{"compound": "Pd2RhScSn3Y2", "space_group": "Amm2, #38", "method": "DFT (r2SCAN)", "Pd 4d electron count per atom (filled states)": 9.3, "band center ε_4d − E_F of occupied Pd states [eV]": -3.50, "Sn 5s electron count per atom (filled states)": 1.3, "band center ε_5s − E_F of occupied Sn states [eV]": -7.91, "Sn 5p electron count per atom (filled states)": 2.9, "band center ε_5p − E_F of occupied Sn states [eV]": -2.91}
{"compound": "CuNiSb", "space_group": "F-43m, #216", "method": "DFT (r2SCAN)", "calculated band gap [eV]": 0.00}
{"compound": "GeMnRh", "space_group": "P-62m, #189", "method": "DFT (r2SCAN)", "Drude plasma energy ħΩ_p [eV]": 3.67, "square root of the mean-square Fermi velocity [×10⁵ m/s]": 5.35, "electrical resistivity times electron MFP [×10⁻¹⁶ Ω m²]": 20.6, "minimum plasma frequency [eV]": 2.60, "Drude plasma energy (maximum over directions) [eV]": 5.19, "ρλ product along the best axis [×10⁻¹⁶ Ω m²]": 10.4}
{"compound": "BrI3Zr2", "space_group": "Pmn21, #31", "method": "r2SCAN+rVV10", "E_exfol [meV Å⁻²]": 15.2, "E_exf [meV per atom]": 63, "ΔV_vac across the monolayer [eV]": 0.14}
{"compound": "Cs2HPZn", "space_group": "P21/m, #11", "method": "r2SCAN+rVV10", "calculated smallest direct band-gap energy E_g,dir [eV]": 1.80}
{"compound": "AlAs(110) (F-43m) covered by BeTe(110) (F-43m)", "method": "r2SCAN+rVV10", "valence band offset of the film with respect to the substrate [eV]": 0.31}
{"compound": "MnRb2S4Ti", "space_group": "Fddd, #70", "method": "r2SCAN+rVV10 shifted to the HSE06 gap", "calculated absorption edge offset above E_g [eV]": 0.51, "optical absorption edge at 10 μm⁻¹ (direct transitions only) [eV]": 3.57, "absorption coefficient at 589 nm from direct transitions [per μm]": 0.00, "photovoltaic efficiency limit of a 0.5 μm film from direct optical transitions [%]": 5.7}
{"compound": "WFeSi", "space_group": "F-43m", "method": "r2SCAN shifted to the HSE06 gap", "long-wavelength refractive index": 4.77, "optical permittivity ε_opt": 22.7, "index of refraction n for 589 nm light": 6.23, "optical absorption edge at 1 μm⁻¹ (direct transitions only) [eV]": 1.45, "calculated absorption edge offset above E_g [eV]": 0.86, "optical absorption edge at 10 μm⁻¹ (direct transitions only) [eV]": 1.82}
{"compound": "interface of BiSc0.25Ga0.75O3 with Y0.5La0.5ScO3 on a (001) KNbO3 substrate", "method": "a dielectric-dependent hybrid + SOC", "valence band offset of the first layer with respect to the second layer [eV]": 1.07, "calculated E_g(first layer) [eV]": 3.12, "calculated E_g(second layer) [eV]": 6.31}
{"compound": "Pb2O3", "space_group": "P21/c", "system": "(100) surface", "method": "DFT (r2SCAN)", "surface IP [eV]": 5.66}
{"compound": "Au6CaSi2", "space_group": "P4/mmm, #123", "method": "DFT (r2SCAN)", "a-axis length [Å]": 4.375, "lattice parameter c [Å]": 8.602}
{"compound": "CoMg2Nb2O8", "space_group": "C2/c, #15", "method": "r2SCAN+U", "E_hull [meV per atom]": 15, "density [g/cm3]": 4.86}
{"compound": "F4SnSr", "space_group": "P4/nmm, #129", "system": "n-type carriers", "method": "r2SCAN + SOC", "thermopower at 900 K for a doping level of 1e+18 cm⁻³ [μV K⁻¹]": -673, "thermopower at 900 K for a doping level of 1e+19 cm⁻³ [μV K⁻¹]": -474, "thermopower at 900 K for a doping level of 1e+20 cm⁻³ [μV K⁻¹]": -276, "thermopower at 900 K for a doping level of 1e+21 cm⁻³ [μV K⁻¹]": -89}
{"compound": "RuTi2Zn", "space_group": "P4/mmm, #123", "method": "DFT (r2SCAN)", "Fermi-level DOS projected onto Ti 3d orbitals (per eV per Ti atom)": 0.52, "Fermi-level DOS projected onto Ru 4d orbitals (per eV per Ru atom)": 0.10, "Fermi-level DOS projected onto Zn 3d orbitals (per eV per Zn atom)": 0.009}
{"compound": "P2SSc4Se", "space_group": "I-4m2, #119", "method": "DFT (r2SCAN)", "NN Sc–P separation [Å]": 2.56, "NN Sc–S separation [Å]": 2.66, "NN Sc–Se separation [Å]": 2.66}
{"compound": "danburite (B2CaO8Si2)", "experiment": "static permittivity 6.74 (by parallel-plate capacitance, on a single crystal)", "method": "RPBE", "static relative permittivity": 8.3}
{"compound": "GeO8P2Pb", "space_group": "C2/c, #15", "method": "hybrid DFT (HSE06)", "optical permittivity ε_opt": 3.11, "optical index n": 1.76, "Δn": 0.037, "normal-incidence reflectivity from ε_∞": 0.076, "electronic polarizability [Å³ per formula unit]": 14.9}
{"compound": "Bi3O8Re", "space_group": "I213, #199", "method": "DFT (r2SCAN)", "bulk modulus K [GPa]": 42}
{"compound": "Ca2AlPN4", "space_group": "P21/m", "system": "(10-2) surface", "method": "DFT (r2SCAN)", "surface energy [J/m2]": 1.41}
{"compound": "InMg2N4Sb", "space_group": "Pmn21, #31", "method": "r2SCAN + SOC", "thermopower S (undoped, a direction, 900 K) [μV K⁻¹]": -736, "intrinsic Seebeck coefficient along the b axis at 900 K [μV K⁻¹]": -768, "Seebeck coefficient S_c of the undoped material at 900 K [μV K⁻¹]": -711}
{"compound": "CrNbS5", "space_group": "P21/m, #11", "system": "evaluated at temperature T = 600 K", "method": "r2SCAN+rVV10", "median group velocity of heat-carrying phonons along the direction of lowest thermal conductivity [km s⁻¹]": 1.6, "κ-weighted median phonon lifetime for transport along the least conductive direction [ps]": 17}
{"compound": "Ba6SSe3Te2", "space_group": "C2/m, #12", "system": "p-type carriers", "method": "HSE06 + SOC", "thermopower at 900 K for a doping level of 1e+18 cm⁻³ [μV K⁻¹]": 645, "thermopower at 900 K for a doping level of 1e+19 cm⁻³ [μV K⁻¹]": 448, "thermopower at 900 K for a doping level of 1e+20 cm⁻³ [μV K⁻¹]": 259, "thermopower at 900 K for a doping level of 1e+21 cm⁻³ [μV K⁻¹]": 106}
{"compound": "Sc5SiTe5", "space_group": "C2/m, #12", "method": "r2SCAN+rVV10", "total magnetic moment per atom [μB/atom]": 0.00}
{"compound": "WRh2", "space_group": "Cmcm", "method": "DFT (PBEsol)", "atomic volume [Å³/atom]": 14.1}